Task: estimate the r²SCAN+rVV10 result for scandium(III) selenide in R3̄m.
Answer: volume 24.1 Å³/atom

Q: What does r2SCAN give for intermetallic LaTiTaIr₂ in I4̄m2?
A: The volume is 20.6 Å³/atom.

Q: What does r²SCAN+rVV10 give for the calcium aluminum fluoride Ca₂AlF₇ in Pnma?
A: The volume is 12.6 Å³/atom.
In the lab, it shows a volume of 12.84 Å³/atom (diffraction).

Task: estimate the rVV10 result for the zirconium titanium telluride ZrTiTe₆ in P1̄.
Answer: volume 29.6 Å³/atom

Task: estimate the LDA result for 1T-titanium diselenide in P3̄m1 (-1.2% uniaxial strain along [1-100]).
Answer: volume 19.7 Å³/atom
Measurements on unstrained TiSe2 (P-3m1) find a volume of 21.80 Å³/atom (diffraction).

Q: What does r2SCAN give for Ga₂Rb₂SiGe in P6̄m2 (+3% biaxial strain in the (0001) plane)?
A: The volume is 31.1 Å³/atom.

Task: estimate the r2SCAN result for the magnesium gold boride MgAuB₄ in P6/mmm (1 + 1 superlattice).
Answer: volume 10.0 Å³/atom

Q: What does PBEsol give for the yttrium manganese silicide YMnSi in P4/nmm?
A: The volume is 17.7 Å³/atom.

Q: What does r²SCAN+D3(BJ) give for ScHSSe in Cmc21 (+1% biaxial strain in the (010) plane)?
A: The volume is 21.8 Å³/atom.

Q: What does r²SCAN+rVV10 give for VAgP₂S₆ in P2/c?
A: The volume is 20.5 Å³/atom.
Experiment gives VAgP2S6 (P2/c) a volume of 20.47 Å³/atom (diffraction).

Q: What does PBEsol give for barium nickelate in P6₃mc (+1% biaxial strain in the (0001) plane)?
A: The volume is 13.2 Å³/atom.
Experimentally, unstrained BaNiO3 (P63mc) has a volume of 13.20 Å³/atom (diffraction).

Q: What does r2SCAN give for Cs2IrF6 in Fm-3m (+1% biaxial strain in the (111) plane)?
A: The volume is 20.5 Å³/atom.
As measured, unstrained Cs2IrF6 (P-3m1) has a volume of 18.78 Å³/atom (296 K, diffraction).

Task: estimate the r²SCAN+rVV10 result for C₆H₄Ag₂N₄ in P2₁/c.
Answer: volume 10.8 Å³/atom
As measured, it has a volume of 11.56 Å³/atom (298 K, diffraction).

Q: What does LDA give for CaSn2Te3 in P-3m1 (+1% biaxial strain in the (0001) plane)?
A: The volume is 31.1 Å³/atom.

Q: What does PBEsol give for half-Heusler SnCoTi?
A: The volume is 16.9 Å³/atom.
In experiments on SnCoTi (F-43m), the volume is 17.97 Å³/atom (diffraction).

Q: What does PBEsol give for intermetallic PtTiCuAl in P4₂/mmc?
A: The volume is 13.9 Å³/atom.